First-principles data

Formula, Symmetry, System, Functional, Energy above the Pourbaix hull at pH = 7 and E = 1.23 V [eV per atom], "Mole fraction of constituent elements other than O and H leached or evolved as gas at 1.23 V, pH 7 [%]", "PBR based on oxygen-containing solid products (pH 7, 1.23 V)"
Sr₂GeO₄, "Pna2₁, orthorhombic", pH: 7, "a Pourbaix diagram (r²SCAN, with tabulated energies of ions and oxides)", 0.31, 100, 0.0